r²SCAN predicts that AuIn5Bi (space group I4mm) has a shear modulus μ of 6 GPa and a Young's modulus of elasticity of 18 GPa.
GGA-PBEsol predicts that a (010) slab of InAl2P2As (space group Imm2) (12.0-Å-thick slab) has a computed direct band gap of 1.448 eV.
a hybrid's calculation of manganese's light (HSE06 ΔSCF on r2SCAN+U's structure, scaled to measurement) gives Zn2(AsO4)(OH) (space group Pnnm) a Mn²⁺ emission energy of 1.57 eV.
HSE predicts that Li2CN2 (dilithium cyanamide) (space group I4/mmm) ((001) biaxial strain, ε = -3%) has a computed direct band gap of 5.041 eV.